DFT results

Zn2SiSe4 in I-42m, No. 121 was studied in HSE06, where its ε∞ equals 5.88, its refractive index equals 2.42, its optical anisotropy Δn equals 0.026, its sub-bandgap reflectance equals 0.173 and its αe equals 24.8 Å³ per formula unit.

BaCu(CO3)F2 in Pbcm was studied in HSE06, where its ε∞ equals 2.83, its refractive index equals 1.68, its optical anisotropy Δn equals 0.133, its sub-bandgap reflectance equals 0.065 and its αe equals 9.01 Å³ per formula unit.

Ti2O(PO4)2·2H2O in P-1, No. 2 was studied in r2SCAN, where its ε∞ equals 3.37, its ε_ion equals 8.23, its refractive index equals 1.83, its optical anisotropy Δn equals 0.060, its sub-bandgap reflectance equals 0.087 and its αe equals 22.1 Å³ per formula unit.

BiNdSr2O6 in P21/c, No. 14 was studied in r2SCAN, where its ε∞ equals 4.26, its ε_ion equals 16.0, its refractive index equals 2.07, its optical anisotropy Δn equals 0.025, its sub-bandgap reflectance equals 0.121 and its αe equals 19.4 Å³ per formula unit.

Ruddlesden-Popper Mn2K3F7 was studied in r²SCAN+U and HSE06, where its ε∞ equals 2.07, its ε_ion equals 8.29, its refractive index equals 1.44, its optical anisotropy Δn equals 0.006, its sub-bandgap reflectance equals 0.032 and its αe equals 11.9 Å³ per formula unit.

hexahydroborite (Ca[B(OH)4]2·2H2O) was studied in HSE06, where its ε∞ equals 2.31, its refractive index equals 1.52, its optical anisotropy Δn equals 0.013, its sub-bandgap reflectance equals 0.043 and its αe equals 14.1 Å³ per formula unit. Measurements on Ca[B(OH)4]2·2H2O (P2/c) find a refractive index of 1.51 (hexahydroborite, at 589 nm, greatest principal value).

Ba4LaCrTi4O15 in Cmmm was studied in r²SCAN+U and HSE06 (remark: has imaginary modes), where its ε∞ equals 5.37, its refractive index equals 2.32, its optical anisotropy Δn equals 0.018, its sub-bandgap reflectance equals 0.158, its αe equals 44.4 Å³ per formula unit and its frequency of the highest polar LO mode equals 721 cm-1.

Within r2SCAN, sillenite-type bismuth silicon oxide is found to have an ε∞ of 5.24, an ε_ion of 46.2, a refractive index of 2.29, an optical anisotropy Δn of 0.000, a sub-bandgap reflectance of 0.154 and an αe of 76.4 Å³ per formula unit. Experimentally, it has an electronic permittivity of 5.7 (long-wavelength limit of the refractive index squared) and a refractive index of 2.54 (single crystal, at 633 nm).

CoSeO4·5H2O in P-1, No. 2 was studied in HSE06, where its ε∞ equals 2.45, its refractive index equals 1.56, its optical anisotropy Δn equals 0.025, its sub-bandgap reflectance equals 0.049 and its αe equals 14.4 Å³ per formula unit.

AlScBa2O5 in Cm, No. 8 was studied in HSE06, where its ε∞ equals 3.50, its refractive index equals 1.87, its optical anisotropy Δn equals 0.019, its sub-bandgap reflectance equals 0.092 and its αe equals 15.2 Å³ per formula unit.

Within HSE06, on the structure from r²SCAN, RuTiYO6 in P1, No. 1 is found to have an ε∞ of 5.40.

Within HSE06, CuYTe2 in P3m1, No. 156 is found to have an ε∞ of 9.42, a refractive index of 3.07, an optical anisotropy Δn of 0.033, a sub-bandgap reflectance of 0.259 and an αe of 19.5 Å³ per formula unit.